DFT results

C4H6I2N2Zn [Cmcm] was studied in r²SCAN+D3(BJ), where its calculated min. direct gap equals 4.274 eV.

a (010)-oriented ordered Cd0.2Hg0.8Se0.2Te0.8 surface [Imm2] (9.1 Å thick layer) was studied in HISS, where its calculated min. direct gap equals 1.537 eV.

PdF2-type MgF2 (under 2 GPa) was studied in LDA, where its calculated min. direct gap equals 7.185 eV. In the lab, MgF2 (P42/mnm) at ambient pressure shows a band gap of 12.2 eV.

Within HISS, Bi6 Mg4 O13 [Amm2] is found to have a calculated min. direct gap of 3.708 eV.

Cs1 I5 Zn2 [C2] was studied in HSE06, where its calculated min. direct gap equals 4.189 eV, its polycrystalline shear modulus in the Voigt-Reuss-Hill approximation equals 3.07 GPa, its Hill Young's modulus EH equals 7.85 GPa, its Poisson's ratio (Hill) equals 0.277, its isotropic aggregate VP equals 1.553 km s⁻¹ and its transverse acoustic velocity vT in polycrystalline form equals 0.863 km s⁻¹.

K3 O8 Sc1 V2 [P-3m1] was studied in HSE06, where its calculated min. direct gap equals 4.902 eV.

Within r²SCAN+SOC, Cs1 Fr3 H4 Pt2 [Amm2] ((100) in-plane biaxial strain of -1.5%) is found to have a calculated min. direct gap of 1.358 eV.

Within HSE06, Al1 Mg2 Na1 S4 [I-42m] ((100) in-plane biaxial strain of +2.4%) is found to have a calculated min. direct gap of 4.452 eV.

C10H10I2CdN6O2 [P-1] was studied in vdW-DF2, where its calculated min. direct gap equals 1.552 eV.

Ba4Ge2N4Br2ICl [P1] was studied in B3LYP, where its calculated min. direct gap equals 4.408 eV.

Within r2SCAN, ordered In0.5Al0.5P0.5Sb0.5 [Pmm2] is found to have a calculated min. direct gap of 0.612 eV.

Within HSE06, tetragonal ZrO2 is found to have a calculated min. direct gap of 5.796 eV. Experimentally, ZrO2 (tetragonal, P42/nmc) has a smallest direct gap of 5.87 eV (film, nanostructure, 5 nm layers in Al2O3 nanolaminate, Al2O3 absorption subtracted, optical transmission and reflection).

Within TPSSh, Ag1 Cs1 Te1 [P4/nmm] is found to have a calculated min. direct gap of 1.754 eV.

Within evGW0@r²SCAN, F4 In2 Sn1 [I4/mmm] is found to have a calculated min. direct gap of 3.354 eV and a 50th-percentile optical transition energy of 5.340 eV.

Within HSE06, ordered In0.2Al0.8P0.4As0.6 [Imm2] is found to have a calculated min. direct gap of 1.672 eV.

Within DD-RSH-CAM, Ca1 O2 [C2/c] is found to have a calculated min. direct gap of 7.969 eV.

chalcopyrite-type ZnSiP2 (+1.6% strain along [100], no Poisson relaxation) was studied in r2SCAN, where its calculated min. direct gap equals 1.546 eV. Measurements on unstrained ZnSiP2 (I-42d) find a smallest direct gap of 2.96 eV (300 K, electroreflectance).

Br3 Te1 [Cm] (under 2 GPa) was studied in LC-ωPBE, where its calculated min. direct gap equals 7.291 eV.

Within HSE06, Ge2Sn4Se5Te [P3m1] (+4.5% shear strain between [1-100] and [11-20]) is found to have a calculated min. direct gap of 0.335 eV.

Al2 Ga1 N3 [Cmc2_1] was studied in DSH, where its calculated min. direct gap equals 5.404 eV. Measurements on Al2 Ga1 N3 (alloy, P63mc) find a band gap of 4.87 eV (film, optical transmittance and reflectance).

Within HSE06, Al1 Cs2 F6 Li1 [P-3m1] (lattice fixed to that of Cs2LiRhF6) is found to have a calculated min. direct gap of 9.124 eV.

The (010) surface of HgZnTe2 [Pna21] (8.9 Å film) was studied in HSE06, where its calculated min. direct gap equals 2.101 eV.

Within HSEsol, LiInPb2O6 [P-31m] is found to have a calculated min. direct gap of 0.959 eV.

Within r2SCAN, Ba2 Bi2 O7 [C2/m] is found to have a calculated min. direct gap of 1.703 eV.